Calculated properties

| Compound | Symmetry | Case | lab value | Method | Remark | Result |
|---|---|---|---|---|---|---|
| W$_{2}$VC$_{3}$ | #8 | - | - | PBEsol+DMFT | - | γ$_{el}$ 9.552 mJ/(mol K²) |
| Zr8Co6PdPt | P2/m | - | - | PBEsol+DMFT | - | γ$_{el}$ 65.22 mJ/(mol K²) |
| Cu3Au-type Ni$_{3}$In | - | ε_[110] = -1%, uniaxial | Ni3In (P63/mmc): Sommerfeld coefficient = 51.6 mJ/(mol K²) (with the phonons' share taken from Ni₃Sn, at a low temperature, from the heat capacity, on a sintered polycrystal) | PBEsol+DMFT | - | γ$_{el}$ 26.248 mJ/(mol K²) |
| Heusler TiCo$_{2}$Al | - | - | - | PBEsol+DMFT | - | γ$_{el}$ 17.576 mJ/(mol K²) |
| PdAs2 | Pnnm | - | - | r²SCAN, harmonic, at constant volume | - | r²SCAN-calculated harmonic lattice heat capacity C$_{v}$ at 298 K 69.9 J/(mol K) |
| Co$_{2}$PdNi$_{4}$ | #160 | - | - | PBEsol+DMFT | - | γ$_{el}$ 118.16 mJ/(mol K²) |
| Ru2GeSi | P4/mmm | - | - | r²SCAN | - | distance to the convex hull 61 meV atom⁻¹; E$_{coh}$ 5.69 eV/atom; electronic density of states at the Fermi level N(E$_{F}$) 0.15 per eV per atom; Sommerfeld parameter γ from the bare DOS at E$_{F}$ 1.36 mJ/(mol K²); density 9.67 g/cm3 |
| HfRuP | #62 | - | - | r²SCAN | - | distance to the convex hull 0.0 meV atom⁻¹; E$_{coh}$ 6.51 eV/atom; electronic density of states at the Fermi level N(E$_{F}$) 0.59 per eV per atom; Sommerfeld parameter γ from the bare DOS at E$_{F}$ 4.20 mJ/(mol K²); density 11.52 g/cm3; E$_{form}$ (SOC) -1.158 eV/atom |
| BaCu$_{2}$Ge$_{2}$ | #129 | - | - | r²SCAN | - | distance to the convex hull 78 meV atom⁻¹; E$_{coh}$ 3.82 eV/atom; electronic density of states at the Fermi level N(E$_{F}$) 0.49 per eV per atom; Sommerfeld parameter γ from the bare DOS at E$_{F}$ 5.75 mJ/(mol K²); density 6.79 g/cm3 |
| amorphous Ga$_{30}$As$_{6}$Te$_{64}$ | - | - | - | r²SCAN+rVV10 | a learned potential made the glass | vibrational entropy at 300 K 5.42 k_B per atom; energy of zero-point motion 21.6 meV atom⁻¹ |
| SnSiO$_{4}$ | #13 | - | - | r²SCAN | - | lowest zone-center optical phonon frequency (negative if imaginary) 162.9 cm⁻¹; orientation-averaged linear thermal expansion coefficient α$_{L}$(300 K) 4.066 ppm/K; Grüneisen constant γ at 300 K 1.112; constant-pressure heat capacity at 300 K 97.74 J/(mol K); absolute entropy at 298.15 K 74.64 J/(mol K) |
| Sc2Ti2MoAl3 | I-4m2 | - | - | PBEsol+DMFT | - | γ$_{el}$ 16.784 mJ/(mol K²) |
| (11-20) Ti$_{2}$V$_{2}$C$_{3}$N surface | #166 | 5.9 Å thick | - | PBEsol+DMFT | - | γ$_{el}$ 11.824 mJ/(mol K²) |
| Y$_{6}$MnAl$_{2}$ | #189 | - | - | r²SCAN | - | distance to the convex hull 38 meV atom⁻¹; E$_{coh}$ 4.11 eV/atom; electronic density of states at the Fermi level N(E$_{F}$) 0.59 per eV per atom; Sommerfeld parameter γ from the bare DOS at E$_{F}$ 12.51 mJ/(mol K²); density 4.29 g/cm3 |
| Ti$_{5}$Co$_{8}$Ir$_{2}$In$_{5}$ | #87 | double counting: fixed, bands: r2scan, kelvin: 600 | - | r²SCAN+DMFT at 600 K with a fixed double counting | - | magnetic-ion character at the poorer band edge in DMFT, set to 0 if gapless or if a wide band determines the gap 0.00 %; electronic heat capacity coefficient by DMFT 116 mJ/(mol K²) |
| RhPt$_{3}$Zn$_{4}$ | #123 | - | - | r²SCAN | - | distance to the convex hull 14 meV atom⁻¹; E$_{coh}$ 4.14 eV/atom; electronic density of states at the Fermi level N(E$_{F}$) 0.19 per eV per atom; Sommerfeld parameter γ from the bare DOS at E$_{F}$ 3.52 mJ/(mol K²); density 14.23 g/cm3; E$_{form}$ (SOC) -0.565 eV/atom |
| Y$_{3}$BiO$_{7}$ | #2 | - | - | r²SCAN | - | C$_{V}$ at 50 K 34 J/(mol K); C$_{V}$ at 100 K 95 J/(mol K); C$_{V}$ at 200 K 179 J/(mol K); C$_{V}$ at 298 K 220 J/(mol K); C$_{V}$ at 600 K 258 J/(mol K); C$_{V}$ at 1000 K 268 J/(mol K) |
| ZrPdIn$_{2}$ | #63 | - | - | PBEsol+DMFT | - | γ$_{el}$ 6.388 mJ/(mol K²) |
| Zr$_{3}$Co$_{3}$Ge$_{2}$P | #189 | double counting: fixed, bands: pbesol, kelvin: 600 | - | PBEsol+DMFT at 600 K with a fixed double counting | - | magnetic-ion character at the poorer band edge in DMFT, set to 0 if gapless or if a wide band determines the gap 0.00 %; electronic heat capacity coefficient by DMFT 42.3 mJ/(mol K²) |
| BaAuAl$_{2}$ | #166 | - | - | r²SCAN | - | distance to the convex hull 53 meV atom⁻¹; E$_{coh}$ 3.68 eV/atom; electronic density of states at the Fermi level N(E$_{F}$) 0.43 per eV per atom; Sommerfeld parameter γ from the bare DOS at E$_{F}$ 4.04 mJ/(mol K²); density 6.17 g/cm3; E$_{form}$ (SOC) -0.544 eV/atom |
| Mn$_{8}$Sb$_{16}$O$_{33}$ | #1 | - | - | a learned potential, harmonic, at constant volume, on a structure that the potential relaxed and DFT didn't | - | harmonic heat capacity at 298 K by a learned potential 1134 J/(mol K) |
| K$_{3}$U$_{2}$TiS$_{6}$ | #12 | - | - | r²SCAN | - | distance to the convex hull 34 meV atom⁻¹; E$_{coh}$ 4.72 eV/atom; electronic density of states at the Fermi level N(E$_{F}$) 0.26 per eV per atom; Sommerfeld parameter γ from the bare DOS at E$_{F}$ 7.2 mJ/(mol K²); density 4.58 g/cm3; E$_{form}$ (SOC) -1.720 eV/atom |
| CsPO$_{2}$N$_{2}$H$_{4}$ | #96 | - | - | r²SCAN | - | S$_{vib}$(50 K) 26 J/(mol K); S$_{vib}$(100 K) 63 J/(mol K); S$_{vib}$(200 K) 119 J/(mol K); S$_{vib}$(298 K) 164 J/(mol K); S$_{vib}$(600 K) 271 J/(mol K); S$_{vib}$(1000 K) 368 J/(mol K) |
| HgSiN$_{2}$ | #122 | - | - | PET-OMAD-S (machine-learned potential) | - | lowest zone-center optical phonon frequency (negative if imaginary) 47.33 cm⁻¹; orientation-averaged linear thermal expansion coefficient α$_{L}$(300 K) 4.379 ppm/K; Grüneisen constant γ at 300 K 0.985; constant-pressure heat capacity at 300 K 69.92 J/(mol K); absolute entropy at 298.15 K 84.52 J/(mol K) |
| Ta$_{2}$VRu$_{3}$ | #65 | - | - | r²SCAN | - | distance to the convex hull 99 meV atom⁻¹; E$_{coh}$ 6.89 eV/atom; electronic density of states at the Fermi level N(E$_{F}$) 0.89 per eV per atom; Sommerfeld parameter γ from the bare DOS at E$_{F}$ 12.54 mJ/(mol K²); density 13.21 g/cm3; E$_{form}$ (SOC) -0.313 eV/atom |
| Mn$_{6}$SbO$_{12}$ | #148 | - | - | r²SCAN+U | - | distance to the convex hull 64 meV atom⁻¹; electronic density of states at the Fermi level N(E$_{F}$) 0.20 per eV per atom; Sommerfeld parameter γ from the bare DOS at E$_{F}$ 8.9 mJ/(mol K²); density 5.35 g/cm3; E$_{form}$ (SOC) -1.863 eV/atom |
| Ca$_{2}$Rh$_{2}$Sb | #15 | - | - | r²SCAN | - | distance to the convex hull 48 meV atom⁻¹; E$_{coh}$ 4.28 eV/atom; electronic density of states at the Fermi level N(E$_{F}$) 0.25 per eV per atom; Sommerfeld parameter γ from the bare DOS at E$_{F}$ 2.95 mJ/(mol K²); density 6.18 g/cm3; E$_{form}$ (SOC) -0.761 eV/atom |
| amorphous (SiO$_{2}$)$_{0.86}$(MgO)$_{0.14}$ | - | - | - | r²SCAN+rVV10 | a learned potential made the glass | vibrational entropy at 300 K 1.73 k_B per atom; energy of zero-point motion 101 meV atom⁻¹ |
| Fr$_{3}$Am$_{2}$Cl$_{8}$ | #2 | - | - | r²SCAN+rVV10 | - | distance to the convex hull 35 meV atom⁻¹; electronic density of states at the Fermi level N(E$_{F}$) 0.57 per eV per atom; Sommerfeld parameter γ from the bare DOS at E$_{F}$ 17.6 mJ/(mol K²); density 5.09 g/cm3; E$_{form}$ (SOC) -2.390 eV/atom |
| InZr$_{4}$N$_{2}$S | #187 | - | - | r²SCAN | - | distance to the convex hull 44 meV atom⁻¹; E$_{coh}$ 6.23 eV/atom; electronic density of states at the Fermi level N(E$_{F}$) 0.38 per eV per atom; Sommerfeld parameter γ from the bare DOS at E$_{F}$ 7.20 mJ/(mol K²); density 6.89 g/cm3 |
| Ni$_{6}$PdPt$_{3}$ | #11 | - | - | r²SCAN | - | distance to the convex hull 49 meV atom⁻¹; E$_{coh}$ 4.95 eV/atom; electronic density of states at the Fermi level N(E$_{F}$) 0.90 per eV per atom; Sommerfeld parameter γ from the bare DOS at E$_{F}$ 21.2 mJ/(mol K²); density 13.65 g/cm3; E$_{form}$ (SOC) -0.039 eV/atom |
| Pt$_{2}$CuAl | #123 | - | - | PET-OMAD-S (machine-learned potential) | - | lowest zone-center optical phonon frequency (negative if imaginary) 98.16 cm⁻¹; orientation-averaged linear thermal expansion coefficient α$_{L}$(300 K) 9.931 ppm/K; Grüneisen constant γ at 300 K 2.063; constant-pressure heat capacity at 300 K 95.56 J/(mol K); absolute entropy at 298.15 K 136.68 J/(mol K) |